Simulation summary

Crystal & Space group & Theory & Volume [Å³/atom] & experiment \\
\hline
ScAl2N3 & I-4m2 & PBE & 11.9 & - \\
HgC2F6 & R-3m & r2SCAN+rVV10 & 13.9 & - \\
BaTiB2O6 & Cm & r2SCAN & 13.0 & BaTiB2O6 (R-3): volume = 11.92 Å³/atom (diffraction) \\
WTeSe & P-3m1 & r2SCAN+D4 & 23.3 & - \\